Within r²SCAN+rVV10, Bi5InLa2 in Cmmm, orthorhombic is found to have a mean Bader charge on lanthanum atoms of 1.44 e, a mean Bader charge on indium atoms of -0.07 e and a mean Bader charge on bismuth atoms of -0.56 e. PaSiB in P-6m2 was studied in r²SCAN, where its reflectance dip wavelength equals 410 nm and its reflectance R(λ_dip) equals 41 %. Within r²SCAN+rVV10 shifted to the HSE06 gap, Br8Pb2SnSr in P2/m, monoclinic is found to have a long-wavelength refractive index of 2.11, an electronic part of the relative permittivity (εel) of 4.47, a 589 nm refractive index of 2.23, a double refraction at long wavelengths of 0.026, a birefringence at 589 nm of 0.017 and an Abbe value of 12. A (100) slab of CuGe3Sr in I4mm, tetragonal was studied in r²SCAN, where its electron work function equals 3.7 eV. Within r²SCAN+rVV10, the InSe/In2Se3-oct vdW heterojunction is found to have an adhesion energy of 12.1 meV/Å², a vdW gap width of 3.49 angstrom and an interfacial dipole step ΔV of -0.129 eV. La2Sr2S3OCl2 in Pm was studied in MACE-MPA-0 (machine-learned potential), where its lowest zone-centre optic mode frequency (negative when imaginary) equals 44.87 cm⁻¹. Within r²SCAN+rVV10, Cl6H8N2Pt in Fm-3m, cubic is found to have a bulk modulus K of 23 GPa. Within r²SCAN, a (010) slab of MoO8Sc2Zr in Cmmm, orthorhombic (2 O termination above Sc2ZrMoO4, from the bulk band edges) is found to have a surface ionisation energy of 7.1 eV. Within r²SCAN, CaCuP2 in Fmm2, orthorhombic is found to have a mean Bader charge on calcium atoms of 1.43 e, a mean Bader charge on copper atoms of 0.24 e and a mean Bader charge on phosphorus atoms of -0.83 e. Within r²SCAN, the In 3d core level of In4AsP3 in P-43m (reference: indium, in space group 139) is found to have a binding energy below the valence band edge of 443.84 eV, a core-level shift of -0.06 eV, an initial-state BE shift of -0.65 eV and a core-level shift due to final-state effects of 0.59 eV. Within r²SCAN, AgLiNd4O8 in Cmmm, orthorhombic is found to have a m*h,∥c of 1.8 m_0, a hole mass along the a-axis of 1.8 m_0 and a b-axis hole effective mass of 4.0 m_0. Within PET-MAD-S 1.6 (machine-learned potential), Br2F2PdRb2 in Pmm2, orthorhombic is found to have a lowest zone-centre optic mode frequency (negative when imaginary) of 55.99 cm⁻¹. Bi2GeTe4 in R-3m, rhombohedral (ε_[1-100] = +1.5%, uniaxial) was studied in GFN1-xTB (tight binding) (remark: without LO-TO splitting), where its top zone-centre optical mode equals 178 cm⁻¹. When unstrained Bi2GeTe4 (R-3m) is measured, the highest zone-centre phonon is 159.8 cm⁻¹ (single crystal, 4 K, Raman scattering). A Cr_Zn center in As2BaO8Zn2 in P2_1/c, monoclinic (site multiplicity 4, Wyckoff letter e, coordinates 0.08 0.69 0.06) was studied in r²SCAN with HSE06 band edges (remark: further charges may be stable), where its zero-phonon line for electron capture in charge state +2 equals 3.19 eV, its structural relaxation energy after a defect of charge +2 captures an electron equals 1.32 eV, its average phonon energy for electron capture in charge state +2 equals 84 meV, its classical barrier for electron capture by multiphonon emission at a center of charge +2 equals 0.66 eV, its peak emission energy Eem for electron capture at charge +2 (if radiative) equals 1.87 eV and its photoluminescence linewidth at room temperature for recombination of a conduction-band electron with the defect in charge state +2 equals 0.81 eV. Within r²SCAN, Cu4NaSb2 in R-3m, rhombohedral is found to have a mean Bader charge on sodium atoms of 0.85 e, a mean Bader charge on copper atoms of 0.01 e and a mean Bader charge on antimony atoms of -0.44 e. Al4NiZn in I4_1/amd, tetragonal was studied in r²SCAN, where its room-temperature resistivity equals 7 uOhm cm. BaBi2 in C2/m, monoclinic was studied in BEEF-vdW, where its calculated VBM–CBM gap equals 0.0 eV. Within r²SCAN, LiY2Ir in Fm-3m is found to have a volume-normalized absorption cross section of a small nanosphere in water (400–700 nm) of 19 μm²/μm³ and a volume-normalized absorption cross section of a small nanosphere in water (700–1350 nm) of 9.5 μm²/μm³. Within r²SCAN, Fe15Ir in Pm-3m, cubic is found to have a net magnetic moment μ of 2.6 Bohr magnetons per atom. Within PBEsol, Au3Ti2 in C2/m, monoclinic is found to have a density of states N(E) averaged over approximately EF ± 0.2 eV of 1.014 states/eV per atom, a degree of spin polarisation around EF of 30.81 % and a maximum atom-resolved spin moment of 0.566 Bohr magnetons. Within r²SCAN, La2PRh6 in Fm-3m, cubic is found to have a 11 component of the elastic stiffness tensor in Voigt notation of 222 GPa, a 12 component of the elastic stiffness tensor in Voigt notation of 126 GPa and a 44 component of the elastic stiffness tensor in Voigt notation of 32.0 GPa. Pb2Mg2SeSTe2 in Pm was studied in PET-MAD-S 1.6 (machine-learned potential), where its lowest zone-centre optic mode frequency (negative when imaginary) equals 37.72 cm⁻¹. Cs2O3RbTl in C2/m, monoclinic was studied in r²SCAN+rVV10 shifted to the HSE06 gap, where its direct-transition absorption onset at α = 1 × 10⁴ cm⁻¹ equals 3.10 eV, its calculated optical absorption onset relative to Eg equals 0.09 eV, its direct-transition absorption onset at α = 10 × 10⁴ cm⁻¹ equals 3.53 eV, its 589 nm absorption coefficient due to k-conserving transitions equals 0.00 per μm and its η_max of an ideal 0.5 μm thick solar cell (direct transitions only) equals 3.4 %. Within PBEsol, Ca2ZnAsSb in Cmc21 is found to have a lowest zone-centre optic mode frequency (negative when imaginary) of 58.47 cm⁻¹.